Within HSE06, the potassium cadmium iron oxide K2CdFeO4 (space group No. 82) is found to have a theoretical band gap of 2.6 eV.

the vanadium boride V2B3 (space group No. 63) (calculated at 600 K) was studied in r²SCAN (remark: metallic, and in good metals electrons carry most of the heat; by r2SCAN, their part is 56 W/(m K) at 300 K; the lattice part leaves out scattering by electrons, so may be too high), where its lattice thermal conductivity equals 39 W/(m K), its isotopically pure lattice thermal conductivity equals 40 W/(m K), its lattice thermal conductivity in 100 nm grains equals 19 W/(m K), its lattice thermal diffusivity equals 8.9 mm²/s, its isochoric heat capacity equals 4.37 MJ/(m³ K) and its heat capacity weighted anharmonic linewidth percent of frequency equals 1.0.

Within r²SCAN, the silver chromium tin sulfide AgCrSnS3 (space group No. 63) is found to have a sizes of spin moments (with spin-orbit coupling, Cr) of 2.75 μB.

the lanthanum cobalt nickel germanide La2CoNiGe4 (space group No. 38) was studied in r²SCAN, where its shear modulus equals 56.6 GPa, its Young's modulus equals 142 GPa, its Poisson ratio equals 0.26, its density equals 7.35 g/cm³, its hydrostatic bulk modulus equals 96.4 GPa and its universal anisotropy index equals 0.12.

Pb2Zn3S3Te2 (space group No. 160) was studied in SG4, where its volume equals 27 Å³ per atom.

Within optB88-vdW, PbGe14Si (space group No. 156) (2 GPa) is found to have a density of states within about 0.4 eV of the Fermi level of 0.118 states/eV per atom.

Within r2SCAN+rVV10 and r2SCAN, Mg4Se3S (space group No. 31) is found to have an elastic constant (C11) of 78.9 GPa, an elastic constant (C12) of 44.9 GPa, an elastic constant (C13) of 38.2 GPa, an elastic constant (C22) of 78.7 GPa, an elastic constant (C23) of 38.2 GPa and an elastic constant (C33) of 79.5 GPa.

intermetallic BaSrZn3 (space group No. 63) was studied in r2SCAN+rVV10, where its mean Bader basin volume (Ba) equals 37.0 Å³, its mean Bader basin volume (Sr) equals 20.8 Å³ and its mean Bader basin volume (Zn) equals 29.4 Å³.

the lanthanum ruthenium boride LaRu12B6 (space group No. 166) was studied in OFR2, where its theoretical band gap equals 0.0 eV.

Within r²SCAN, Cu8GeS6 (space group Pmn21) is found to have an electronic permittivity of 9.94, an ionic permittivity of 6.85, a refractive index of 3.15, a birefringence of 0.130, a reflectance below the gap of 0.269 and an electronic polarisability of 42.5 Å³ per formula unit.

Within HISS, Y-site Lu in yttrium gallium fluoride YGaF6 (space group No. 225) (1 out of 8) is found to have a theoretical widest gap near the Fermi level of 10.22 eV and a theoretical gap between filled and empty levels of 10.22 eV.

Within SevenNet-0 (machine-learned potential), the cobalt aluminum germanide Co2Al2Ge (space group No. 164) is found to have a lowest optical phonon at the zone centre (negative if imaginary) of 105.1 cm⁻¹.

Within r²SCAN, TiSnO4 (space group I-4m2) is found to have a gap slope with pressure of 8.9 meV/GPa, a theoretical gap slope with log volume of -1.65 eV, a theoretical least direct gap slope with log volume of -3.27 eV and a hydrostatic bulk modulus of 185 GPa.

Within r²SCAN, wurtzite boron phosphide is found to have a thermal expansion at 300 K (a) of 3.1 ppm/K, a thermal expansion at 300 K (b) of 3.1 ppm/K and a thermal expansion at 300 K (c) of 3.2 ppm/K. Experiment gives BP (F-43m) a linear thermal expansion coefficient of 3 10⁻⁶/K (300 K). Experiment gives BP (zinc blende, F-43m) a linear thermal expansion coefficient of 3.2 10⁻⁶/K (300 K, single-crystal XRD plus neutron powder diffraction).

Within r²SCAN, Ba4ZnIn2 (space group I4/mmm) is found to have a field gradient Vzz (Ba) of -6.67 ×10²¹ V/m², a field gradient's asymmetry (Ba) of 0.97, a quadrupole coupling size (Ba) of 38.1 MHz, a highest NQR line (Ba) of 21.8 MHz, a field gradient Vzz (Zn) of -1.95 ×10²¹ V/m² and a field gradient's asymmetry (Zn) of 0.00.

the scandium tungsten silicide Sc2W3Si4 (space group No. 62) was studied in r²SCAN, where its states at the Fermi level per eV per atom of its element (Sc 3d) equals 0.31, its states at the Fermi level per eV per atom of its element (W 5d) equals 0.53 and its states at the Fermi level per eV per atom of its element (Si 3p) equals 0.066.